compound & symmetry & observed & method & result \\
\hline
indium(III) fluoride (InF3) & R-3c & standard entropy 110 J/(mol K) (298 K) & PET-OMAD-S (machine-learned potential) & S_298.15 110.40 J/(mol K) \\
hexagonal Li3Sb & P63/mmc & - & PBEsol & wavenumber of the lowest-lying optical phonon at the Brillouin zone centre (negative if imaginary) 54.12 1/cm; isotropically averaged linear thermal expansion coefficient (TEC) at 300 K 17.90 10⁻⁶/K; linear thermal expansion coefficient perpendicular to the c axis at 300 K 20.96 10⁻⁶/K; αc at 300 K 11.77 10⁻⁶/K; thermodynamic Grüneisen parameter γth at 300 K 0.844; isobaric heat capacity at 300 K 89.04 J/(mol K) \\
GeIr2Se2S & Pc & - & r2SCAN+rVV10, harmonic, at constant volume & harmonic heat capacity CV at 298 K (r2SCAN) 135.6 J/(mol K) \\
MgTb2BaO5 & Pnma & - & r2SCAN, quasi-harmonic to first order, at constant pressure, with the electrons' part, if any & r2SCAN isobaric heat capacity at 300 K 188.1 J/(mol K) \\
rocksalt lead(II) selenide (PbSe) & - & linear thermal expansion coefficient 19.5 10⁻⁶/K (rock-salt, 300 K), Grüneisen parameter 2 (powder, 298 K, thermodynamic), heat capacity 50.3 J/(mol K) (NaCl type, 300 K), standard entropy 97.9 J/(mol K) (clausthalite, 298 K) & PET-OMAD-S (machine-learned potential) & isotropically averaged linear thermal expansion coefficient (TEC) at 300 K 22.03 10⁻⁶/K; thermodynamic Grüneisen parameter γth at 300 K 2.196; isobaric heat capacity at 300 K 51.36 J/(mol K); S_298.15 105.38 J/(mol K) \\
CrV2BC2 & Cmcm & - & PBEsol, quasi-harmonic to first order, at constant pressure & Cp at 300 K (PBEsol) 103.8 J/(mol K) \\
platinum diselenide (PtSe2) & Fd-3m & - & PBEsol, harmonic, at constant volume & constant-volume heat capacity at 298 K (PBEsol, harmonic approximation) 70.5 J/(mol K) \\
ordered K0.75Na0.25MgSb & I4mm & - & PBEsol & isotropically averaged linear thermal expansion coefficient (TEC) at 300 K 22.41 10⁻⁶/K; thermodynamic Grüneisen parameter γth at 300 K 1.253; isobaric heat capacity at 300 K 73.56 J/(mol K); S_298.15 117.96 J/(mol K) \\